Computed values

## stishovite (silicon(IV) oxide) (P42/mnm), at 8 GPa
non-SCC DFTB (tight binding) results
V/N: 7.4 Å³/atom
experiment: SiO2 (P42/mnm) at ambient pressure: volume = 7.75 Å³/atom (diffraction)

## CoBeNa2O4 (Pc)
r2SCAN results
V/N: 11.6 Å³/atom

## Rb2ZnPdF6 (I4/m)
r2SCAN+rVV10 results
V/N: 15.4 Å³/atom

## Rb2Ge2Si2O7 (P-3m1)
r2SCAN+rVV10 results
V/N: 15.5 Å³/atom

## rock-salt NaF (Fm-3m), +2% uniaxial strain along [111]
PBEsol results
V/N: 12.7 Å³/atom
experiment: unstrained NaF (Fm-3m): volume = 12.44 Å³/atom (303 K, diffraction)

## HgSiSe3 (I-42d)
r2SCAN+rVV10 results
V/N: 26.5 Å³/atom

## ordered Ta0.75Nb0.25C (Pm-3m)
PET-OMAD-S (machine-learned potential) results
V/N: 11.0 Å³/atom

## rocksalt scandium(III) nitride, at 1.5 GPa
PET-OMAD-S (machine-learned potential) results
V/N: 11.0 Å³/atom
experiment: ScN (Fm-3m) at ambient pressure: volume = 11.46 Å³/atom (diffraction)

## cubic cadmium difluoride
MS2 results
V/N: 13.2 Å³/atom
experiment: volume = 13.03 Å³/atom (diffraction)

## In2IrCa (Cmcm)
r2SCAN results
V/N: 22.4 Å³/atom

## CsCl-type MgRh
PBEsol results
V/N: 14.7 Å³/atom
experiment: volume = 14.88 Å³/atom (diffraction)

## ordered Ta0.5Nb0.5C (P-6m2)
LDA results
V/N: 11.1 Å³/atom